akimotoite (MgSiO$_3$), at p = 6 GPa
functional: BLYP
remark: doubtful
hole effective mass m$_h$* harmonically averaged over directions: 2.463 m_e

Hf$_2$FeCaCs$_2$F$_{14}$ (Amm2, #38)
functional: r2SCAN+U
computed smallest direct gap: 3.78 eV

Cs2RbAuGe4 (Pmn21)
functional: r2SCAN+rVV10
magnetization M: 0.00 μB/atom

wurtzite ZnS (P6$_3$mc, #186), temperature: 300, bands: hse06, carriers: holes, doping: 19
functional: r2SCAN's bands fitted to HSE06's (with spin-orbit coupling)
bandgap of the input band structure (HSE06 with SOC): 3.42 eV

V$_2$Rb$_7$F$_{11}$ (I4/mmm, #139)
functional: r2SCAN+U
maximum local magnetic moment: 2.25 μ_B
magnetization: 0.00 T
energy gain of the FM state over the most stable alternative spin configuration: -31 meV per magnetic atom

TiP-type ZrAs, at p = 8 GPa
functional: DFT-PBE
density of states N(E) averaged over approximately E$_F$ ± 0.2 eV: 0.295 states/eV per atom

GeO$_2$ (Pnma, #62)
functional: DFT-HSE06
computed E$_g$: 5.00 eV
experimental value: GeO2 (amorphous): optical gap 5.6 eV (absorption edge, fused glass)

RbNaF2 (P4/mmm)
functional: DFT-r2SCAN
magnetization M: 0.00 μB/atom

LiAg (Pm-3m), on the lattice of MgAg
functional: PET-OMAD-S (machine-learned potential)
remark: without LO-TO splitting
highest-frequency Γ mode without LO–TO splitting: 264 1/cm

InS (P6$_3$/mmc, #194)
functional: MACE-MPA-0+D3(BJ) (machine-learned potential)
average volume per atom: 27.1 Å3/atom
experimental value: InS (Pnnm): volume 23.29 Å³/atom (diffraction)

HgPb$_2$Te$_3$ (P$\bar{3}$m1, #164)
functional: PET-OMat-S (machine-learned potential)
average volume per atom: 33.2 Å3/atom

AgRb$_2$O$_2$ (C2/m, #12), NM calculation
functional: DFT-r2SCAN
ρ: 4.97 g/cm^3
cohesive energy per atom: 2.90 eV per atom

Rb2NiCoCl6 (P4/mmm)
functional: r2SCAN+U+rVV10
ρ: 3.61 g/cm^3
ΔE vs. competing phases: 29 meV/atom

Co$_2$NiMgO$_4$ (C2/m, #12), transition: Curie
functional: r2SCAN+U fit to orders, Monte Carlo
Curie temperature from energy mapping: 212 K

CrNi$_2$SbO$_6$ (R3, #146)
functional: r2SCAN+U
smallest separation ΔE$_{min}$ to the next band for near-edge hole states: 0.09 eV
effective hole mass m$_h$* along the direction of smallest mass: 4.93 m_e
hole effective mass in the heaviest direction: 8.08 m_e
energy separation to the next band at the valence band maximum: 0.34 eV

Cr$_5$NaTe$_6$Se$_2$ (C2/m, #12)
functional: DFT-r2SCAN
magnetization M: 1.07 μB/atom

Mn$_4$NiF$_{10}$ (P4$_2$/mnm, #136)
functional: r2SCAN+U
ρ: 4.06 g/cm^3
ΔE vs. competing phases: 2 meV/atom

LiSiO$_4$H$_3$ (P1, #1)
functional: r2SCAN+rVV10
computed smallest direct gap: 6.03 eV

AlLiSi$_2$O$_6$ (P1, #1)
functional: DFT-r2SCAN
ρ: 2.07 g/cm^3
ΔE vs. competing phases: 38 meV/atom
cohesive energy per atom: 6.15 eV per atom
experimental value: AlLiSi2O6 (spodumene, C2/c): density 3.18 g/cm³ (natural gem)

PbSnTe4 (P-3m1)
functional: r2SCAN+rVV10
magnetization M: 0.00 μB/atom

TlOCN (Ima2, #46)
functional: DFT-r2SCAN
average volume per atom: 17.7 Å3/atom

Y2ScInN4 (R-3m)
functional: PET-MAD-S 1.6 (machine-learned potential)
lowest q = 0 optical phonon frequency ν$_{opt}$ (minus sign if imaginary): 97.11 1/cm
κ$_l$,avg (300 K): 8.338 W/(m K)
κ$_L$ (⊥ c, 300 K): 9.398 W/(m K)
c-axis component of the lattice thermal conductivity tensor at room temperature: 6.219 W/(m K)
average lattice thermal conductivity of the isotopically pure crystal at room temperature: 8.342 W/(m K)

OsSi$_4$P$_4$ (P1, #1)
functional: DFT-r2SCAN
electronic contribution to the dielectric constant: 13.16
frequency of the lowest-lying optic mode at the zone centre: 189 1/cm
highest optical phonon frequency for q → 0 including the nonanalytic term: 540 1/cm

Sr$_3$P$_4$ (Fdd2, #43)
functional: r2SCAN+rVV10
average volume per atom: 25.7 Å3/atom
experimental value: volume 25.90 Å³/atom (diffraction)

TiCaB$_4$ (P6/mmm, #191)
functional: DFT-PBE
ρ: 3.56 g/cm^3
ΔE vs. competing phases: 99 meV/atom
cohesive energy per atom: 5.96 eV per atom
electronic density of states at the Fermi level N(E$_F$): 0.35 per eV per atom

FeGdSi$_2$ (Cmcm, #63)
functional: DFT-r2SCAN
shear modulus: 71 GPa
Young's modulus: 176 GPa

TlLiO (Pmmn, #59)
functional: rev-vdW-DF2
magnetization M: 0.00 μB/atom

PbIn$_3$Au$_2$ (Pn$\bar{3}$m, #224)
functional: DFT-r2SCAN
magnetization M: 0.00 μB/atom

Ca3Rh2O6 (C2/m)
functional: DFT-HSE06
computed E$_g$: 3.31 eV

NbC (P$\bar{6}$m2, #187)
functional: DFT-PBEsol
density of states N(E) averaged over approximately E$_F$ ± 0.2 eV: 0.806 states/eV per atom
Fermi-surface average of v$_F$: 3.708 10⁵ m/s
Drude plasma energy ħω_p averaged over directions: 5.500 eV
ħω_p,ab: 5.647 eV
Drude ħω_p (c-axis component): 5.193 eV
ρ$_{0λ}$ averaged over transport directions: 6.969 10⁻¹⁶ Ω m²

Rb$_4$IBr$_3$ (Im$\bar{3}$m, #229)
functional: rev-vdW-DF2
ρ: 4.04 g/cm^3
ΔE vs. competing phases: 24 meV/atom

SnGaCsTe$_4$ (P2, #3)
functional: r2SCAN+rVV10
average volume per atom: 41.7 Å3/atom